1. ordered ZnS0.5Te0.5 (R3m, no. 160): HSE06@PBE calculated energy band gap 1.11 eV; vs experiment: ZnS0.5Te0.5 (alloy): band gap 2.36 eV
2. rhombohedral Sb, +2% biaxial strain in the (0001) plane, other dimensions held: DFT-r2SCAN direction-averaged Drude plasma frequency 2.411 eV, intraband plasma frequency ωp (E ∥ ab) 2.749 eV, Drude ħω_p (c-axis component) 1.522 eV, ρ0λ averaged over transport directions 85.50 10⁻¹⁶ Ω m², in-plane ρ0 × λ (⊥ c) 67.40 10⁻¹⁶ Ω m², ρλ along the c-axis 184.7 10⁻¹⁶ Ω m²
3. TlFeSe2 (Fdd2, no. 43): r2SCAN+rVV10 calculated lowest direct bandgap 0.96 eV
4. Cs2AgBiCl6 double perovskite (Fm-3m): MS2 electron effective mass 0.38 m_0
5. UFeSi2 (Pbcm, no. 57): DFT-r2SCAN atomic volume 16.1 Å3/atom
6. alpha-TiNBr (Pmmn, no. 59): DFT-r2SCAN DOS effective mass of electrons mde 1.27 m_0, lightest-direction me* (r2SCAN) 0.23 m_0, vertical energy gap from the conduction band edge to the next band up 1.39 eV, DOS effective mass md* for holes 1.15 m_0, mh* along the lightest direction 0.21 m_0, splitting between the top two valence bands at the VBM 0.20 eV
7. BiFeO3 (Ima2, no. 46): r2SCAN+U net spin moment 0.00 μ_B/atom; vs experiment: BiFeO3 (perovskite): saturation moment per atom 0.01 μB (in a saturating field, 5 K, weak ferromagnetism of canted antiferromagnet, epitaxial film, SQUID magnetometry)
8. K3BC2N2 (I4/mmm, no. 139): r2SCAN+rVV10 enthalpy of formation -0.22 eV per atom
9. cubic ZnTe, at 1 GPa: DFT-PBEsol compression modulus 57 GPa; vs experiment: ZnTe (F-43m) at ambient pressure: bulk modulus 50.9 GPa
10. LaIn2I5 (Amm2): DFT-r2SCAN electron effective mass 3.69 m_0
11. AgGaGeSe4 (I-4, no. 82): DFT-r2SCAN D_calc 5.15 g/cc, decomposition energy (negative if stable) -3 meV/atom, cohesive energy of the solid 3.26 eV per atom; vs experiment: AgGaGeSe4 (tetragonal, I-42d): density 5.389 g/cm³ (calculated from X-ray cell)
12. kotulskite (PdTe) (P63/mmc): DFT-PBEsol a-axis lattice constant 4.159 Å, unit-cell parameter c 5.613 Å, D_calc 9.242 g/cc, mean nearest-neighbour (NN) spacing 2.781 Å, minimum distance from Te to its nearest neighbors 2.781 Å, longest Te–X distance (X = first-shell neighbor) 2.781 Å; vs experiment: a = 4.152, c = 5.672 Å (diffraction), density 9.18 g/cm³ (kotulskite, nickeline type)
13. Nb2Be3 (Fdd2, no. 43): linear response in PBEsol λ 0.52
14. hexagonal KLiSO4: DFT-r2SCAN D_calc 2.40 g/cc, decomposition energy (negative if stable) -7 meV/atom, cohesive energy of the solid 4.44 eV per atom; vs experiment: density 2.393 g/cm³
15. VO(OH) (P21/c): r2SCAN+rVV10 (remark: the magnetic order is undecided) max. atomic moment 1.53 μ_B, net magnetization 0.72 T, absolute spin polarisation at the Fermi level 100 %, energy change from FM to the most stable non-FM ordering 3 meV per magnetic atom
16. CaMg3Ni2H8 (C2/c, no. 15): r2SCAN+rVV10 calculated energy band gap 1.31 eV
17. YMgHg2 (Fm-3m, no. 225): DFT-r2SCAN atomic volume 22.6 Å3/atom
18. TiCoGe (P-62m, no. 189), -0.8% biaxial strain in the (0001) plane: DFT-PBEsol atomic volume 13.2 Å3/atom
19. PbCN2 (C2/m, no. 12): r2SCAN+rVV10 D_calc 6.34 g/cc, decomposition energy (negative if stable) 66 meV/atom, cohesive energy of the solid 5.06 eV per atom; vs experiment: PbCN2 (Pnma): density 6.6 g/cm³ (293 K)
20. Ag2PtI6 (P-31m, no. 162): r2SCAN+D4 D_calc 6.14 g/cc, decomposition energy (negative if stable) 6 meV/atom
21. GeC (R-3m), +2% uniaxial strain along [1-100]: DFT-PBEsol lowest optical phonon frequency at Γ (imaginary shown as negative) 127.7 1/cm, orientation-averaged phonon thermal conductivity at 300 K 127.3 W m-1 K-1, phonon thermal conductivity κph in the plane normal to c at 300 K 135.6 W m-1 K-1, c-axis lattice thermal conductivity at 300 K 110.9 W m-1 K-1, mean phonon thermal conductivity κph at 300 K, excluding phonon-isotope scattering 188.6 W m-1 K-1
22. ordered SnGe0.5Si1.5N4 (Pm, no. 6), +1.5% biaxial strain in the (001) plane: revPBE+D3(BJ) (remark: doubtful) harmonic average of the effective mass of holes over crystal directions 2.493 m_0
23. wurtzite AlN (P63mc), +4.5% biaxial strain in the (0001) plane: LDA (VWN) electron effective mass 0.28 m_0
24. BaCrSe3 (P6_3/mmc, no. 194): r2SCAN+rVV10 enthalpy of formation -1.33 eV per atom